Simulation summary

1. SrMgZnAl2 (I-4m2): HISS DOS near EF (about ±0.2 eV) 0.377 states/eV per atom
2. kesterite-type Cu2MnSnS4: GGA-PBEsol (remark: not the ground state) DOS near EF (about ±0.2 eV) 0.117 states/eV per atom, spin polarization P close to the Fermi level -7.40 %, largest atomic spin magnetic moment 3.979 Bohr magnetons; vs measured: Cu2MnSnS4 (I-42m): ordered moment 4.28 μB (single crystal, for Mn, 2 K, single-crystal neutron diffraction)